crystal	symmetry	case	theory	remark	result	measured
Sc2N	R-3m	-	r2SCAN meta-GGA	-	colour parameter L* 63; CIE 1976 a* coordinate 5; CIE b* 5; CIE 1976 a,b chroma 7	-
Mg2Cd2TeSe3	C2	N incorporated on the Te sublattice, in the growth that favours it most	r²SCAN+rVV10 with HSE06 band edges	further charges may be stable	E_f(q = +1, EF = E_VBM) 3.41 eV; E_f(q = 0, EF = E_VBM) 3.13 eV; E_f(q = -1, EF = E_VBM) 3.50 eV	-
SrFeCmRuO6	Pc	-	r²SCAN+U	-	formation energy -2.41 eV/atom	-
Hf2Ti3Mn	R-3m	-	optPBE-vdW	without LO-TO splitting	highest phonon wavenumber at q = 0 (without LO–TO splitting) 273 1/cm	-
Ag2CdSBr2	Cmc2_1	-	r²SCAN+rVV10	-	electron effective mass along the b axis 0.20 mₑ; electron effective mass along a 0.22 mₑ; electron effective mass along [001] 0.26 mₑ	-
C(001) (diamond structure) with an Ag(001) overlayer	-	-	r²SCAN+rVV10 with HSE06 band edges	-	n-SBH 4.17 eV	-
W2MoSe4S2	P3m1	-	r2SCAN meta-GGA	-	powder d_eff 5.10 pm/V; d_max for E(2ω) ∥ E(ω) 6.91 pm/V; Miller's delta 0.005 pm/V	-
Na3GaI4	I4/mmm	-	r2SCAN meta-GGA	-	formation energy -1.30 eV/atom	-
C6H14Cl4CoP2	P2_1/c	-	DFT-LDA	-	maximum atom-resolved spin moment 2.469 μB	-
Au3Cu5	Cmmm	at 9 GPa	EAM (force field)	without LO-TO splitting	highest phonon wavenumber at q = 0 (without LO–TO splitting) 241 1/cm	-
TiV3	P4/mmm	-	DFT (PBEsol)	-	min. optical phonon freq. at Γ (imag. as negative) 77.45 1/cm	-
Ba2LiAgP2	C2/m	-	r²SCAN+rVV10	-	formation energy -1.01 eV/atom	-
Ti2CrPt2CuAl2	P-4m2	-	r2SCAN meta-GGA	-	bulk elastic modulus 186 GPa	-
NiMnTe	F-43m	-	r2SCAN meta-GGA	-	shear modulus 49.0 GPa; elastic modulus 127 GPa; Poisson's ratio ν 0.30; calculated density 7.45 g/cc; bulk modulus under hydrostatic loading 104 GPa; universal anisotropy 0.04	-
La2Si2O7 glass	-	-	r²SCAN+rVV10	a learned potential made the glass	phonon heat capacity Cv(100 K) in the harmonic approximation 0.196 kJ/(kg K); phonon heat capacity Cv(150 K) in the harmonic approximation 0.280 kJ/(kg K); phonon heat capacity Cv(200 K) in the harmonic approximation 0.344 kJ/(kg K); phonon heat capacity Cv(250 K) in the harmonic approximation 0.394 kJ/(kg K); phonon heat capacity Cv(300 K) in the harmonic approximation 0.433 kJ/(kg K); phonon heat capacity Cv(400 K) in the harmonic approximation 0.489 kJ/(kg K)	-
Gd3MgAlS7	P6_3	at 600 K	r2SCAN meta-GGA	-	lattice thermal conductivity κL 1.1 W m⁻¹ K⁻¹; lattice thermal conductivity κ_pure of isotopically pure material 1.1 W m⁻¹ K⁻¹; lattice thermal conductivity at a grain size of 100 nm 0.88 W m⁻¹ K⁻¹; lattice component of thermal diffusivity 0.56 mm²/s; CV 1.89 MJ/(m³ K); heat-capacity-weighted anharmonic linewidth-to-frequency ratio in percent 4.2	-
Mg3Au4Zn	P4/mmm	-	DFT (PBEsol)	-	formation energy -0.51 eV/atom	-
beta-V2N(21-31) surface	-	-	r2SCAN meta-GGA	-	E_surf 2.86 J/m2	-
CoCu	R-3m	-	r2SCAN meta-GGA	-	colour parameter L* 87; CIE 1976 a* coordinate -1; CIE b* 6; CIE 1976 a,b chroma 6	-
As2Se3	P-1	at 300 K	r²SCAN+rVV10	-	median phonon MFP for thermal transport 11 nm; median group velocity vg of the heat carriers 1.3 km s⁻¹; median τph (heat carriers) 8.0 ps	-
ScRu2CoGa4	R-3m	-	DFT (PBEsol)	-	formation energy -0.41 eV/atom	-
NbMoSiC3	P3m1	P3m1 order with 43% unlike pairs	DFT (PBEsol)	-	volume per atom 12.3 A^3/atom	-
NbCl5	P2_1/c	-	r²SCAN+rVV10	-	volume per atom 26.1 A^3/atom	volume = 26.72 Å³/atom (diffraction)
Er3ZnN(001) surface	Pnma	-	r2SCAN meta-GGA	-	WF 2.60 eV	-